| formula | symmetry | case | expt. | theory | remark | calculated band gap [eV] |
|---|---|---|---|---|---|---|
| YNi2Zn3 | P6/mmm | - | - | DFT-HSE06 | - | 0.0 |
| bridgmanite (MgSiO3) | - | - | MgSiO3 (enstatite, Pbca): band gap 8.8 eV (300 K, normal-incidence specular reflectance) | DD-r2SCANH | - | 10.0 |
| Cu3 O3 Si1 | P1 | - | - | DFT-r2SCAN | - | 0.0 |
| Al5 Nb1 Pt2 | Fmmm | - | - | DFT-HSE06 | - | 0.0 |
| Ga2 Mn1 Pd6 | C2/m | - | - | DFT-r2SCAN | - | 0.0 |
| Ir1 K1 O6 Pd1 | P312 | - | - | DFT-r2SCAN | - | 0.0 |
| isoferroplatinum (FePt3) | - | -1.5% uniaxial strain parallel to [110] | - | r2SCAN+SOC | not the ground state | 0.0 |
| Ti3V2W(PO4)6 | R3 | - | - | DFT-HSE06 | - | 1.1 |
| Cr1 Mn1 O12 P3 Ti1 | R3c | - | - | DFT-HSE06 | - | 3.8 |
| C3 Hf1 Ta2 | Immm | - | - | DFT-r2SCAN | - | 0.0 |
| wurtzite-derived Zn2PN3 | - | - | band gap 4.2 eV (powder, N K-edge X-ray emission and absorption spectroscopy) | revPBE | - | 2.4 |
| Ca3 O3 S4 Ta2 | P63 | - | - | HSE12s | - | 0.0 |